Ba3Al2Si3 (P-62m)
functional: vdW-DF3-opt2
net spin moment: 0.0 Bohr magnetons per atom

URhAl (#189), +1.5% uniaxial strain along [0001]
functional: r2SCAN
net spin moment: 0.7 Bohr magnetons per atom
measured: URhAl (P-62m): net moment 0.35 μB/atom (at 2 K, by magnetometry, on a single crystal)

BaNiSe2 (P4/nmm)
functional: r2SCAN
net spin moment: 0.0 Bohr magnetons per atom

Cs2Co4Se3S (Amm2)
functional: r2SCAN
net spin moment: 1.0 Bohr magnetons per atom